First-principles data

[B1WC] Cd3S2Te (Cc): calculated band gap Eg = 1.60 eV
[HSE06 hybrid DFT] CaIn2Ir4Sn4 (I-42m), (001) surface, 14.5 Å film: calculated band gap Eg = 0.00 eV
[HSE06 hybrid DFT] Y4Bi2ScInS12 (C2/c): calculated band gap Eg = 2.02 eV
[HSE06 hybrid DFT] ordered LaTe0.5Se0.25S0.25 (P2/m): calculated band gap Eg = 0.00 eV
[revM06] SrHOF (P63mc), +4.5% shear strain between [1-100] and [11-20]: calculated band gap Eg = 8.05 eV
[HISS+SOC] ordered PbHf0.5Ti0.5O3 (Imm2), at 12 GPa: calculated band gap Eg = 3.35 eV
[HSE06 hybrid DFT] BaZnBO3F (P-6), +1% biaxial strain in the (11-20) plane: calculated band gap Eg = 5.41 eV [experiment: unstrained BaZnBO3F (P-6): optical gap 5.56 eV (UV cut-off)]
[HSE06 hybrid DFT] K2MoCl4F2 (P-1): calculated band gap Eg = 1.96 eV
[r2SCAN meta-GGA] LuScZnIn (I4/mmm), +3% biaxial strain in the (110) plane: calculated band gap Eg = 0.00 eV
[HSE06 hybrid DFT] BaLaMg2 (P4/mmm): calculated band gap Eg = 0.00 eV
[HSE06 hybrid DFT] YFe4Sn6, (001)-oriented film, about 9 Å thick (on the ordered crystal's own axes), with Ge for the outermost Sn: calculated band gap Eg = 0.00 eV
[HSE06 hybrid DFT] YS2Cl2 (P-1): calculated band gap Eg = 2.37 eV
[rev-vdW-DF2] CdZn3Te4 (P-43m): calculated band gap Eg = 0.83 eV
[HSE06 hybrid DFT] C12H23PSe (P-1): calculated band gap Eg = 5.08 eV
[HSE06 hybrid DFT] YBiNi2O6 (R3): calculated band gap Eg = 2.25 eV
[HSE06 hybrid DFT] TlAgMnBr4 (P21/m): calculated band gap Eg = 3.86 eV
[HSE06 hybrid DFT] FeSc2TiO6 (P1): calculated band gap Eg = 2.63 eV
[DFT (PBEsol)] SrPt2B2C (I4/mmm): calculated band gap Eg = 0.00 eV
[r2SCAN meta-GGA] Sc3In5TaO14 (P321): calculated band gap Eg = 0.00 eV
[HSEsol] MgAl4Te7 (Imm2): calculated band gap Eg = 1.57 eV
[r2SCAN meta-GGA] V6Mn5Ir (Immm): calculated band gap Eg = 0.00 eV
[HSE06 hybrid DFT] SrMg2Au (Cmcm): calculated band gap Eg = 0.00 eV
[HSE06+D3(BJ)] CH4N2Te (P21212): calculated band gap Eg = 2.85 eV
[r2SCAN+rVV10] Ag2ICl4 (C2/m): calculated band gap Eg = 0.00 eV